First-principles data

Compound & Symmetry & System & expt. & Method & Result \\
\hline
InAlN2 & P3m1 & - & - & GGA-PBEsol & lowest optical phonon frequency at Γ (imaginary shown as negative) 142.6 cm^-1; average lattice thermal conductivity at 300 K 87.83 W/m-K; lattice thermal conductivity κ$_⊥$ (normal to c) at 300 K 95.32 W/m-K; κ$_{ph}$ ∥ c at 300 K 72.85 W/m-K; direction-averaged lattice contribution to the thermal conductivity at 300 K with every element isotopically pure 88.74 W/m-K \\
rutile SnO2 & P42/mnm & -1% uniaxial strain along [001] & unstrained SnO2 (P42/mnm): thermal conductivity 31.1 W/(m K) (ceramic, 315 K, 98 wt% SnO2, bulk density 6.5 g/cm3), thermal conductivity 98 W/(m K) (along c, 300 K); unstrained SnO2 (rutile, P42/mnm): thermal conductivity 55 W/(m K) (in the basal plane) & PET-MAD-S 1.6 (machine-learned potential) & lowest optical phonon frequency at Γ (imaginary shown as negative) 104.2 cm^-1; average lattice thermal conductivity at 300 K 44.30 W/m-K; lattice thermal conductivity κ$_⊥$ (normal to c) at 300 K 36.53 W/m-K; κ$_{ph}$ ∥ c at 300 K 59.82 W/m-K; direction-averaged lattice contribution to the thermal conductivity at 300 K with every element isotopically pure 47.06 W/m-K \\
GaAs & - & strained +1.5% in shear between [110] and [001] & - & MACE-MPA-0 (machine-learned potential) & lowest optical phonon frequency at Γ (imaginary shown as negative) 246.4 cm^-1 \\
fluorite-type LaH2 & Fm-3m & - & - & SevenNet-0 (machine-learned potential) & lowest optical phonon frequency at Γ (imaginary shown as negative) 612.9 cm^-1 \\
Al5CuMoW & #123 & - & - & GGA-PBEsol & lowest optical phonon frequency at Γ (imaginary shown as negative) 97.18 cm^-1 \\
tetragonal Zn$_3$STe$_2$ & I$\bar{4}$m2, no. 119 & - & - & GGA-PBE & lowest optical phonon frequency at Γ (imaginary shown as negative) 42.72 cm^-1 \\
trigonal AlInScN$_3$ & P3m1, no. 156 & - & - & PET-OMAD-S (machine-learned potential) & lowest optical phonon frequency at Γ (imaginary shown as negative) 132.8 cm^-1; average lattice thermal conductivity at 300 K 9.138 W/m-K; lattice thermal conductivity κ$_⊥$ (normal to c) at 300 K 9.531 W/m-K; κ$_{ph}$ ∥ c at 300 K 8.352 W/m-K; direction-averaged lattice contribution to the thermal conductivity at 300 K with every element isotopically pure 9.145 W/m-K \\
CdSnS2 & R3m & on the lattice of CdZnS2 & - & PET-MAD-S 1.6 (machine-learned potential) & lowest optical phonon frequency at Γ (imaginary shown as negative) 20.18 cm^-1 \\
tetragonal NbHfMg$_2$O$_6$ & P4/mmm, no. 123 & - & - & SevenNet-0 (machine-learned potential) & lowest optical phonon frequency at Γ (imaginary shown as negative) -259.9 cm^-1 \\
defect chalcopyrite Ga$_2$HgS$_4$ & I$\bar{4}$, no. 82 & uniaxial [001] strain of +1% & unstrained Ga2HgS4 (I-4): refractive index 2.5796 (single crystal, at 650 nm, in the basal plane) & GGA-PBEsol & lowest optical phonon frequency at Γ (imaginary shown as negative) 59.65 cm^-1; mean electronic dielectric constant ε$_∞$ 6.900; mean long-wavelength refractive index 2.627 \\
B2 AlIr & - & biaxially strained by -1.5% in the (001) plane, cell otherwise fixed & - & PET-OMat-S (machine-learned potential) & lowest optical phonon frequency at Γ (imaginary shown as negative) 299.2 cm^-1 \\
rhombohedral Al$_2$ScBiN$_4$ & R$\bar{3}$m, no. 166 & - & - & PET-OMAD-S (machine-learned potential) & lowest optical phonon frequency at Γ (imaginary shown as negative) 49.30 cm^-1 \\
trigonal Zn$_2$CaSb$_2$ & P$\bar{3}$m1, no. 164 & - & - & GGA-PBEsol & lowest optical phonon frequency at Γ (imaginary shown as negative) 38.96 cm^-1 \\
rhombohedral WSiC$_2$ & R3m, no. 160 & - & - & MACE-MPA-0 (machine-learned potential) & lowest optical phonon frequency at Γ (imaginary shown as negative) 151.5 cm^-1 \\
trigonal Mg$_2$BaSb$_2$ & P$\bar{3}$m1, no. 164 & - & - & GGA-PBEsol & lowest optical phonon frequency at Γ (imaginary shown as negative) 69.93 cm^-1; average lattice thermal conductivity at 300 K 6.176 W/m-K; lattice thermal conductivity κ$_⊥$ (normal to c) at 300 K 6.351 W/m-K; κ$_{ph}$ ∥ c at 300 K 5.826 W/m-K; direction-averaged lattice contribution to the thermal conductivity at 300 K with every element isotopically pure 6.292 W/m-K \\
cubic Zn$_2$Nb & Fd$\bar{3}$m, no. 227 & - & - & r²SCAN & lowest optical phonon frequency at Γ (imaginary shown as negative) 106.8 cm^-1; λ 0.281; electron mean free path (EMFP) at 300 K 7.982 nm \\